Calculated properties

[HSE06] rhombohedral K4HgP2 (R-3m): theoretical lowest direct bandgap = 1.77 eV
[HSE06] NaHoTi2O6 (Pm) (remark: 4f levels left out): theoretical lowest direct bandgap = 4.11 eV
[HSE06] K2Ag2HfTe4 (C222): theoretical lowest direct bandgap = 2.16 eV
[r²SCAN+rVV10] rhombohedral Be2(BO3)Br (R3): theoretical lowest direct bandgap = 4.86 eV
[HSE06] perovskite CaTiO3 (Pnma): theoretical lowest direct bandgap = 3.92 eV; vs experimental value: smallest direct gap = 3.5 eV (orthorhombic perovskite, Gamma-Gamma, approximate)
[HSE06] tetragonal CuBe2BS4 (I-42m): theoretical lowest direct bandgap = 3.50 eV
[HSE06] orthorhombic BaPdTe2 (Cmcm): theoretical lowest direct bandgap = 0.34 eV
[r²SCAN] Cu2BeSiS4 (I-4): theoretical lowest direct bandgap = 2.16 eV
[r²SCAN] tetragonal ZnF2 (I-42d): theoretical lowest direct bandgap = 4.90 eV; vs experimental value: ZnF2 (P42/mnm): band gap = 7.0 eV
[r²SCAN+U] monoclinic BaFe2O4 (C2): theoretical lowest direct bandgap = 3.43 eV
[HSE06] half-Heusler MgAgSb: theoretical lowest direct bandgap = 0.92 eV
[r²SCAN+U+rVV10] CsCr2F6 (Imma): theoretical lowest direct bandgap = 0.10 eV
[r²SCAN] monoclinic BaGa2Si2O8 (C2/c): theoretical lowest direct bandgap = 4.83 eV
[HSE06] monoclinic Na4P2S6 (C2/m): theoretical lowest direct bandgap = 4.20 eV
[HSE06] PdCrO4 (Cmcm): theoretical lowest direct bandgap = 2.13 eV
[HSE06] rhombohedral PbSn2I6 (R-3m): theoretical lowest direct bandgap = 2.45 eV
[HSEsol] orthorhombic CsLuPoTe (I212121): theoretical lowest direct bandgap = 2.88 eV, density = 5.55 g/cm³, decomposition energy ΔEd (compound minus competing phases) = 223 meV atom⁻¹
[r²SCAN] LaAuSn (F-43m), no spin: theoretical lowest direct bandgap = 0.35 eV
[HSE06] orthorhombic CaH(BH4) (Pmn21): theoretical lowest direct bandgap = 4.82 eV
[HSE06+D3] monoclinic LiPS2 (C2/c): theoretical lowest direct bandgap = 3.01 eV, density = 2.24 g/cm³
[HSE06] cubic NaAlC (F-43m): theoretical lowest direct bandgap = 2.09 eV
[r²SCAN] orthorhombic Na2Zn2TeO6 (C2221): theoretical lowest direct bandgap = 2.81 eV
[HSE06] K2As (Immm): theoretical lowest direct bandgap = 0.25 eV, density = 2.27 g/cm³, decomposition energy ΔEd (compound minus competing phases) = 104 meV atom⁻¹
[HSE06] monoclinic In2HfCl6 (P21/c): theoretical lowest direct bandgap = 3.91 eV
[r²SCAN+U] orthorhombic FeAlF5 (Immm): theoretical lowest direct bandgap = 3.80 eV
[HSE06] Th2Se3S (P21): theoretical lowest direct bandgap = 2.61 eV
[HSE06] rhombohedral ZnSnO3 (R3m): theoretical lowest direct bandgap = 0.43 eV, density = 5.72 g/cm³, decomposition energy ΔEd (compound minus competing phases) = 208 meV atom⁻¹; vs experimental value: ZnSnO3 (R-3): band gap = 3.7 eV (powder, optical absorption)
[HSE06] KSnI3 (P4/mbm): theoretical lowest direct bandgap = 0.83 eV
[HSE06] orthorhombic Ba3SnO4(O2) (Cmmm): theoretical lowest direct bandgap = 4.30 eV, density = 6.26 g/cm³, decomposition energy ΔEd (compound minus competing phases) = 36 meV atom⁻¹
[HSE06] tetragonal Ca3H4Te (P4/mmm): theoretical lowest direct bandgap = 2.28 eV
[r²SCAN] LaLuSc2O6 (P21/m): theoretical lowest direct bandgap = 4.61 eV
[HSE06] triclinic Mo2O5Cl2 (P-1): theoretical lowest direct bandgap = 2.88 eV